Calculated properties

With HSE12s, we obtain for MgNi2 [#62] a density of states N(E) averaged over approximately EF ± 0.4 eV of 0.450 states/eV per atom.

With TM, we obtain for Y2Ni2Au [Cmmm] a density of states N(E) averaged over approximately EF ± 0.4 eV of 0.757 states/eV per atom.

With HSE06, we obtain for Y6As5Bi [#12] a density of states N(E) averaged over approximately EF ± 0.4 eV of 0.082 states/eV per atom.

With HSEsol, we obtain for F substituting for O in Sc3ZnO [P63/m] (1 in 6) a density of states N(E) averaged over approximately EF ± 0.4 eV of 0.727 states/eV per atom.

With PBEsol, we obtain for trirutile WV2O6 ([100] axis strained uniaxially by +1.5%) a density of states N(E) averaged over approximately EF ± 0.4 eV of 0.574 states/eV per atom, a near-EF spin polarization of 40.79 %, a max. atomic spin moment ms of 1.212 μ_B, an elastic strain energy of 1.119 meV per atom and an applied uniaxial stress (σ > 0 for tension) of 2.346 GPa. Measurements on unstrained WV2O6 (P42/mnm) find an ordered moment of 0.9 μB (for V, neutron powder diffraction).

With r2SCAN, we obtain for Cr substituting for Mn in theta-MnN [I4/mmm] (1 in 16) a density of states N(E) averaged over approximately EF ± 0.4 eV of 0.306 states/eV per atom, a near-EF spin polarization of -2.47 %, a net spin magnetization integrated over the cell of 0.661 μ_B and a max. atomic spin moment ms of 3.499 μ_B.

With HSE06, we obtain for silver replacing nickel in Ni2AuSn4 [#166] (1 of 8 replaced) a density of states N(E) averaged over approximately EF ± 0.4 eV of 0.317 states/eV per atom.

With r2SCAN+rVV10, we obtain for WMo2O8 [#164] ((0001) in-plane biaxial strain of +3%) a density of states N(E) averaged over approximately EF ± 0.4 eV of 0.307 states/eV per atom and an average in-plane normal stress (+ tensile, − compressive) of 4.065 GPa.

With PBEsol, we obtain for Ag substituting for Ni in SrNiAl2 [R3m] (7.69% Ag) a density of states N(E) averaged over approximately EF ± 0.4 eV of 0.575 states/eV per atom.

Calculations on ZnSi [#62] (same cell size and shape as MgSi) with HSE06 yield a density of states N(E) averaged over approximately EF ± 0.4 eV of 0.231 states/eV per atom.

With rVV10, we obtain for neutral interstitial nitrogen in CaNiRuGe2 [#119] (calculated in a cell of 25 atoms) a density of states N(E) averaged over approximately EF ± 0.4 eV of 0.442 states/eV per atom.

Calculations on CrIr5RhPd [#123] with r2SCAN yield a density of states N(E) averaged over approximately EF ± 0.4 eV of 0.937 states/eV per atom, a near-EF spin polarization of 16.84 %, a max. atomic spin moment ms of 2.392 μ_B and an energy of mixing ΔE_mix (reference states: CrRh6Pd and CrIr6Pd, both in space group P4/mmm) of 11.26 meV per atom.

Calculations on a neutral sulfur vacancy defect in Sr2Sc2Bi2S [#139] (calculated in a cell of 35 atoms) with PBEsol yield a density of states N(E) averaged over approximately EF ± 0.4 eV of 0.958 states/eV per atom.

With r2SCAN+SOC, we obtain for a neutral barium vacancy defect (7-fold site) in Ba2AgCu [#2] (calculated in a cell of 32 atoms) a density of states N(E) averaged over approximately EF ± 0.4 eV of 0.708 states/eV per atom.

With PBEsol, we obtain for CeSn3S8 [#221] a density of states N(E) averaged over approximately EF ± 0.4 eV of 0.853 states/eV per atom.